PtZn15O16 [Cm, no. 8] by r2SCANh -> net moment 0.0 μB per atom
Fe2CaSi2 [I4/mmm, no. 139], uniaxial ε_[001] = -3%, ε⊥ = 0 by GGA-PBEsol -> net moment 0.2 μB per atom
Ti12Mo4N15 [I4/mmm] by r²SCAN -> net moment 0.0 μB per atom
Ca5NiPd2N2 [P4/mmm] by r²SCAN (remark: the magnetic order is undecided) -> net moment 0.0 μB per atom
PaCaRa2O6 [C2/m, no. 12] by r²SCAN -> net moment 0.1 μB per atom
MnKRbSe2S [C2/m, no. 12] by r2SCAN+rVV10 -> net moment 0.0 μB per atom
MnTlKF6 [P-31c, no. 163] by r2SCAN+U -> net moment 0.6 μB per atom
PdCo2Ni4Se12 [C2/m, no. 12] by r2SCAN+rVV10 -> net moment 0.0 μB per atom
Cu2Li2PoO6 [C2/m, no. 12] by r²SCAN -> net moment 0.0 μB per atom
Ga2Ca2O5 [Ima2, no. 46] by HSE -> net moment 0.0 μB per atom
NiRhGe [Pnma] by r²SCAN -> net moment 0.0 μB per atom
Ni2CoV3P6O24 [P1, no. 1] by r2SCAN+U -> net moment 0.1 μB per atom
AgTlSe2 [P-31m, no. 162] by MS2 -> net moment 0.0 μB per atom
ThGd2SrAs4 [P2/c, no. 13] by r²SCAN (remark: the magnetic order is undecided) -> net moment 0.0 μB per atom
Li7TaO6 [P1] by r²SCAN -> net moment 0.0 μB per atom
MnCd4SeTe4 [R3m, no. 160] by r²SCAN (remark: not the ground state) -> net moment 0.5 μB per atom
HfZrMn4 [P63mc] by r²SCAN -> net moment 0.0 μB per atom
PdNaKTe2 [Cmc2_1, no. 36] by r2SCAN+rVV10 -> net moment 0.0 μB per atom
Ni43Au14Al2 [P-3] by r²SCAN (remark: the magnetic order is undecided) -> net moment 0.5 μB per atom
CuPdRb2F6 [Fm-3m, no. 225] by GGA-PBEsol -> net moment 0.1 μB per atom
CuPd3Fe [Cmcm, no. 63], (001) facet, 7.7 Å thick by HSE (remark: doubtful: the cells may be in different spin or electronic states, so their differences needn't come from the stated change) -> net moment 0.8 μB per atom
Mn2VTiAs4 [P2/m, no. 10] by r²SCAN -> net moment 1.2 μB per atom
Pt3Co [Pm-3m, no. 221], sheared by +1.2% between the [110] and [001] axes by HSE -> net moment 0.8 μB per atom [measured: unstrained Co0.25Pt0.75 (Pm-3m): saturation moment per atom = 0.61 μB]
magnesium scandium sulfide (MgSc2S4) [Cm, no. 8] by r²SCAN -> net moment 0.0 μB per atom
Tl2AgC2O6 [C2/m, no. 12] by r²SCAN -> net moment 0.0 μB per atom
Pd4LaBaGeSi3 [P4/mmm, no. 123] by r²SCAN -> net moment 0.0 μB per atom
Al2Ni3O8 [C2/m, no. 12] by r²SCAN -> net moment 0.2 μB per atom
Co5V3Ti4 [Amm2, no. 38] by r²SCAN -> net moment 0.0 μB per atom
manganese(II) orthogermanate (Mn2GeO4) [Imma, no. 74] by r²SCAN -> net moment 0.0 μB per atom
V3SrNa2O9 [P2_1/c, no. 14] by r2SCAN+U -> net moment 0.0 μB per atom
molybdenum(V) fluoride (MoF5) [C2/m, no. 12] by B3LYP (remark: it relaxed far from the starting structure) -> net moment 0.0 μB per atom
Nb4Ba4O11 [P4/mmm, no. 123] by r²SCAN -> net moment 0.0 μB per atom